Compound & Space group & System & measured & Functional & Remark & Result \\
\hline
Lu0.2Sc1.8Si2O7 & C2/m & random alloy & - & HSE06 hybrid DFT & - & computed band gap with spin-orbit coupling 6.38 eV; computed least direct gap 6.61 eV; computed gap bowing 1.02 eV; bowing with spin-orbit coupling 1.23 eV \\
D022 VPt3 & I4/mmm, no. 139 & +0.75% uniaxial strain along [110] & - & r2SCAN meta-GGA & - & mean transverse strain -0.193 % \\
FeAl & Imma & (001) surface, 16.3 Å film & - & DFT (PBEsol) & - & work function 4.44 eV \\
rhombohedral Ca2CuZn & R3m, no. 160 & - & - & r²SCAN+rVV10 & - & absorption of a small sphere in water (400 to 700 nm) 54 μm²/μm³; absorption of a small sphere in water (700 to 1350 nm) 4.7 μm²/μm³ \\
monoclinic GeIrSe & P2_1, no. 4 & N dopant on a Se site (NSe), site 2a at 0.34 0.26 0.94, in the growth that favours it most & - & r²SCAN with HSE06 band edges & further charges may be stable & formation energy with Fermi level at valence band top (charge 0) 3.69 eV; formation energy with Fermi level at valence band top (charge -1) 3.94 eV \\
orthorhombic Nb6Mo5Al & Immm, no. 71 & - & - & r2SCAN meta-GGA & - & field gradient Vzz (Al) 0.21 ×10²¹ V/m²; field gradient's asymmetry (Al) 0.20; quadrupole coupling size (Al) 0.748 MHz; highest NQR line (Al) 0.223 MHz \\
Sm2NiGa9Ge2 & P4/nmm & - & volume = 18.60 Å³/atom (298 K, diffraction) & r2SCAN meta-GGA & - & volume 18.6 Å³/atom \\
rhombohedral SrAg6F8 & R-3, no. 148 & - & - & r2SCAN meta-GGA & - & mean electron mass 0.63 m_e \\
Sb2O3 & Fd-3m & - & formation enthalpy = -336.8 kcal/mol for Sb4O6, or -1.461 eV/atom (senarmontite, cubic) & r²SCAN+rVV10 & - & energy of formation -1.45 eV/atom \\
Mg2Co2In & P4/mbm & - & - & r2SCAN meta-GGA & - & largest spin moment within a sphere 1.51 μB; best other order less best altermagnet -139 meV per magnetic atom \\
YTi2InC & P4/mmm & - & - & PET-OMat-S (machine-learned potential) & - & lowest optical phonon at the zone centre (negative if imaginary) 81.71 cm⁻¹ \\
monoclinic Sr2InPuO6 & P2_1/c, no. 14 & - & - & r2SCAN meta-GGA & - & energy above hull 1 meV/atom; cohesive energy 5.49 eV/atom; density 7.19 g/cm³; formation energy with spin-orbit coupling -2.903 eV/atom \\
tetragonal ScMgRh2 & P4/mmm, no. 123 & - & - & r2SCAN meta-GGA & - & shear modulus 65.9 GPa; Young's modulus 171 GPa; Poisson ratio 0.30; density 7.34 g/cm³; hydrostatic bulk modulus 140 GPa; universal anisotropy index 0.01 \\
Mn5SnO8 & I-4m2 & - & - & r²SCAN+U & - & nearest neighbours (Sn–O) 2.00 Å; nearest neighbours (Mn–O) 2.01 Å \\
In2BP3 & I-4m2 & - & - & AM05 & doubtful: the gap is so narrow that the bands may be inverted & mean electron mass 0.28 m_e \\
SrLa2Te4 & I-42d & - & - & r²SCAN+rVV10 & - & net moment 0.00 μB/atom \\